Simulation summary

Compound	Space group	Case	Functional	Remark	Result	lab value
Ba1 Bi1 F7 Zn1	P2<sub>1</sub>/c, no. 14	-	hybrid DFT (HSE06)	-	calculated band gap 6.72 eV	-
K1 N3 Zr2	P-3m1, no. 164	partner: Cu(001)	r²SCAN+rVV10	-	work of adhesion to Cu(001) (r2SCAN+rVV10) 0.74 J/m^2; wetting ratio W<sub>ad</sub>/2γ with Cu(001) (r²SCAN+rVV10) 0.18; Cu(001) interface energy σ<sub>int</sub> from r2SCAN+rVV10 2.30 J/m^2	-
BaFe2(P2O7)2	P-1	(100) surface, ending in O over half a plane of Ba and P	r²SCAN+U	-	m<sub>loc</sub> of the uppermost Fe sites 3.95 Bohr magnetons	-
Ba1 Nb2 O7 Tl2	C2/m, no. 12	-	r²SCAN+rVV10	-	ΔE<sub>hull</sub> 0.0 meV per atom; energy of cohesion 5.94 eV/atom; calculated density 7.66 g/cm3; formation energy with SOC -2.544 eV/atom	-
Ca1 O4 Sc2	Pnma, no. 62	-	Meep, on r²SCAN with the gap of HSE06	-	wire grid polarizer contrast ratio at 193 nm 6.6 dB; 193 nm transmittance as a wire-grid polarizer 48 %	-
Hg1 Mg3 S1 Te3	P3m1, no. 156	-	PBEsol+U	-	V/N 30.8 A^3/atom	-
C6 Fe1 K1 Li3 O12	R-3c, no. 167	-	r²SCAN+U	-	elastic shear modulus 9 GPa; E-modulus 24 GPa	-
Na3 Pa4 Rb1 S12	Im-3, no. 204	-	r²SCAN+rVV10 shifted to the HSE06 gap	-	linear absorption coefficient (direct transitions, 589 nm) 0.00 per μm; η<sub>max</sub> of an ideal 0.5 μm thick solar cell (direct transitions only) 8.3 %	-
Ag1 K1 Se2 Te1 Zr1	P2<sub>1</sub>/m, no. 11	-	r²SCAN+rVV10	-	occupied Te 5s band center relative to the Fermi level -11.50 eV; per-atom electron population of the occupied Te(5p) states 4.7; occupied Te 5p band center relative to the Fermi level -2.79 eV; per-atom electron population of the occupied Se(4p) states 4.8; occupied Se 4p band center relative to the Fermi level -3.41 eV	-
Al1 Co1 Ga4	I4/mcm, no. 140	-	DFT (r2SCAN)	-	imaginary dielectric function ε<sub>2</sub> (interband only) at 0.5 eV 49; imaginary dielectric function ε<sub>2</sub> (interband only) at 0.75 eV 25; imaginary dielectric function ε<sub>2</sub> (interband only) at 1 eV 29; imaginary dielectric function ε<sub>2</sub> (interband only) at 1.25 eV 28; imaginary dielectric function ε<sub>2</sub> (interband only) at 1.5 eV 35; imaginary dielectric function ε<sub>2</sub> (interband only) at 2 eV 44	-
Ca2PtGe2Si	Fmmm	-	hybrid DFT (HSE06)	-	calculated band gap 0.00 eV	-
La14 Pt6 Ru3	P3m1, no. 156	-	DFT (r2SCAN)	-	ΔE<sub>f</sub> -0.79 eV/atom	-
Na3YBr6	P21/c	-	r²SCAN+rVV10	-	root-mean-square displacement of sodium atoms along a at 298 K 0.198 Å; r.m.s. amplitude of vibration of sodium parallel to the b axis at 298 K 0.166 Å; u<sub>rms</sub> of Na along c at 298 K 0.233 Å; root-mean-square displacement of yttrium atoms along a at 298 K 0.136 Å; r.m.s. amplitude of vibration of yttrium parallel to the b axis at 298 K 0.125 Å; u<sub>rms</sub> of Y along c at 298 K 0.136 Å	-
tetragonal perovskite SrRuO<sub>3</sub>	I4/mcm, no. 140	-	DFT (r2SCAN)	-	calculated band gap 0.00 eV	SrRuO3 (Pnma): band gap 0 eV (a metal, no gap)
Ga1 Ir1 La2	P2<sub>1</sub>/m, no. 11	-	DFT (r2SCAN)	-	wavelength of the dip in reflectivity 490 nm; dip reflectivity R<sub>dip</sub> 42 %	-
Au6 Ca1 In5	C2/m, no. 12	-	DFT (r2SCAN)	-	maximum ρλ over the transport axes 23.7 ×10⁻¹⁶ Ω m²	-
hexagonal Al<sub>4</sub>SiC<sub>4</sub>	-	v<sub>Al</sub>, site 2b at 1/3 2/3 0.3	r²SCAN with HSE06 band edges	further charges may be stable	(2-/3-) charge transition level above the VBM 1.12 eV; (2-/3-) charge transition level below the CBM 0.82 eV	-
fluorite-type SnO2	Fm-3m	-	hybrid DFT (HSE06)	doubtful: two programs disagree under PBEsol	calculated smallest valence-to-conduction band gap at the same k-point 3.304 eV	SnO2 (rutile, P42/mnm): band gap 3.54 eV (298 K, direct)
TiMoPd6	Pmm2	(010) surface	DFT (r2SCAN)	-	surface energy γ 2.09 J/m^2	-
beta-InSe	-	conduction electrons	r²SCAN with spin–orbit coupling	-	thermoelectric power at 900 K and a carrier density of 1e+18 cm⁻³ -375 uV/K; thermoelectric power at 900 K and a carrier density of 1e+19 cm⁻³ -194 uV/K	-
Al1 Ga6 Mg1	P4/mmm, no. 123	-	DFT (r2SCAN)	-	N(E) within ~0.2 eV of E<sub>F</sub> 0.350 states/eV per atom	-
F8 Na1 Rb1 Y2	Pmmm, no. 47	-	r²SCAN shifted to the HSE06 gap	-	static index of refraction (electronic only) 1.47; ε<sub>inf</sub> 2.16; RI at 589 nm 1.48; optical anisotropy Δn in the long-wavelength limit 0.007; birefringence value (Δn) at λ = 589 nm 0.007; V-number 96	-
C<sub>14</sub>H<sub>10</sub>N<sub>6</sub>S<sub>4</sub>Zn	P2<sub>1</sub>2<sub>1</sub>2, no. 18	-	r²SCAN+rVV10	-	ΔE<sub>hull</sub> 227 meV per atom; energy of cohesion 4.96 eV/atom; calculated density 1.73 g/cm3	-
Ge1 Li1 O4 Rh1	Imma, no. 74	-	hybrid DFT (HSE06)	-	calculated smallest direct gap 3.88 eV; calculated E<sub>gap</sub> with SO coupling 3.74 eV; calculated density 5.69 g/cm3; E<sub>hull</sub> (compound itself excluded from the hull) -85 meV per atom	Ge1 Li1 O4 Rh1 (spinel): density 5.55 g/cm³ (X-ray density)
Cu1 Mg1 Si1	C2/m, no. 12	-	DFT (r2SCAN)	-	abs(C<sub>Q</sub>) for Cu 9.85 MHz; Cu NQR frequency ν<sub>NQR</sub> (highest line) 5.65 MHz; V<sub>zz</sub> at the Si nucleus 1.91 ×10²¹ V/m²; EFG asymmetry parameter η at the Si site 0.75	-
Co2 Fe1 Pb1	Fm-3m, no. 225	on the lattice of FeCo2Ge	PET-OMat-S (machine-learned potential)	without LO-TO splitting	maximum zone-center phonon frequency (no LO-TO splitting) 278 1/cm	-
As1 Au1 Li2	Cmcm, no. 63	-	rSCAN	doubtful: it includes the strain energy of another functional's geometry	ΔE<sub>f</sub> -0.65 eV/atom	-
In1 O6 Te1 Tl1	P321, no. 150	-	DFT (r2SCAN)	-	V/N 12.9 A^3/atom	-
Hf1 Mg3 Zn4	I4/mmm, no. 139	-	DFT (r2SCAN)	-	imaginary dielectric function ε<sub>2</sub> (interband only) at 0.5 eV 60; imaginary dielectric function ε<sub>2</sub> (interband only) at 0.75 eV 46; imaginary dielectric function ε<sub>2</sub> (interband only) at 1 eV 43; imaginary dielectric function ε<sub>2</sub> (interband only) at 1.25 eV 32; imaginary dielectric function ε<sub>2</sub> (interband only) at 1.5 eV 33; imaginary dielectric function ε<sub>2</sub> (interband only) at 2 eV 22	-
α-BeH<sub>2</sub>	Ibam, no. 72	-	HSE06+D3	-	calculated band gap 6.45 eV	-
Ca2 In1 Pt3 Si4	P-4m2, no. 115	-	DFT (r2SCAN)	-	CIE 1976 lightness 74; CIELAB a* 7; color parameter b* 11; C*<sub>ab</sub> 13	-
Cd1 Cs1 Sc1 Se3	P2<sub>1</sub>/m, no. 11	-	r²SCAN+rVV10	-	energy spacing of the two uppermost valence bands 0.00 eV	-